[HSE12s] Cu3Au-type Ni3Mn, +1.6% biaxial strain in the (001) plane (remark: doubtful; without LO-TO splitting): highest zone-center phonon frequency = 272 cm⁻¹
[DFT-PBEsol] CoAu5 (Cmmm) (remark: not the ground state; without LO-TO splitting): highest zone-center phonon frequency = 166 cm⁻¹
[DFT-PBEsol] Zn2PBr (I-42d, #122), -0.5% uniaxial strain along [001] (remark: without LO-TO splitting): highest zone-center phonon frequency = 409 cm⁻¹
[PET-OMat-S (machine-learned potential)] ZnHgCd2S4 (R3m, #160) (remark: without LO-TO splitting): highest zone-center phonon frequency = 303 cm⁻¹
[DFT-r2SCAN] chalcopyrite GaAgS2 (I-42d, #122), +1.2% uniaxial strain along [110] (remark: without LO-TO splitting): highest zone-center phonon frequency = 360 cm⁻¹ [measured: unstrained GaAgS2 (I-42d): highest zone-centre phonon = 368 cm⁻¹ (a transverse E mode)]
[DFT-r2SCAN] RuGaBiO6 (P42nm, #102) (remark: without LO-TO splitting): highest zone-center phonon frequency = 729 cm⁻¹
[MACE-MPA-0 (machine-learned potential)] ZrSnPtTe6 (Cm) (remark: without LO-TO splitting): highest zone-center phonon frequency = 170 cm⁻¹
[DFT-PBEsol] AgCsF5 (C2/m, #12), on the lattice of FrAgF5 (remark: without LO-TO splitting): highest zone-center phonon frequency = 594 cm⁻¹
[DFT-PBEsol] γ-TiAl (P4/mmm), -1% uniaxial strain along [001] (remark: without LO-TO splitting): highest zone-center phonon frequency = 318 cm⁻¹
[DFT-PBEsol] Mg4Rb2KCsP4 (I4mm, #107), -1% biaxial strain in the (100) plane (remark: without LO-TO splitting): highest zone-center phonon frequency = 339 cm⁻¹
[DFT-PBEsol] Al2GaScN4 (P-42m, #111) (remark: without LO-TO splitting): highest zone-center phonon frequency = 699 cm⁻¹
[PET-OMat-S (machine-learned potential)] AlNiCo7Ta3 (P3m1, #156) (remark: without LO-TO splitting): highest zone-center phonon frequency = 374 cm⁻¹